Calculated properties

rMGGAC run on As₄Ga₅Sb (space group I4̄m2, tetragonal), in the In₅As₄Sb lattice finished: calculated E_gap = 0.49 eV
MS2 run on vanadium phosphide (space group P6̄m2, hexagonal) finished: calculated E_gap = 0.00 eV
GLLB-SC run on Ga₃InN₄ (space group Amm2, orthorhombic) finished: calculated E_gap = 1.68 eV; vs lab value: Ga3InN4 (alloy, P63mc): band gap = 2.55 eV (film, 105 nm, 295 K, optical transmission)
LDA (VWN) run on Ni₂V (space group Cmcm, orthorhombic) finished: calculated E_gap = 0.00 eV
hybrid DFT (HSE06) run on Si₂.₆₂₅Fe₀.₃₇₅N₄ (space group P6₃/m, hexagonal), configurationally random alloy finished: calculated E_gap = 0.59 eV
hybrid DFT (HSE06) run on C15H17IO3 (space group P-1) finished: calculated E_gap = 4.17 eV
hybrid DFT (HSE06) run on CuAuSeS3 (space group P21/m) finished: calculated E_gap = 1.00 eV
hybrid DFT (HSE06) run on Fe₂Se₅Sn (space group P2₁/c, monoclinic) finished: calculated E_gap = 1.41 eV
DFT (r2SCAN) run on Y4PtSe2S (space group P2/m) finished: calculated E_gap = 0.00 eV
DFT (r2SCAN) run on Ca₃OSi (space group Imma, orthorhombic) finished: calculated E_gap = 0.32 eV; vs lab value: band gap = 0.87 eV (powder, diffuse reflectance)
r²SCAN+rVV10 run on Ag4Te3 (space group Fd-3m) finished: calculated E_gap = 0.00 eV
hybrid DFT (HSE06) run on Ga5Al3Sb8 (space group Amm2) finished: calculated E_gap = 1.21 eV